Laboratory data

compound, source, volume of the conventional unit cell [Å³]
"MnB2F8 (Pnma, 44 atoms per cell, diffraction)", experimental, 510
"LiCa2Ge3 (Pnnm, Z = 4, diffraction)", experimental, 541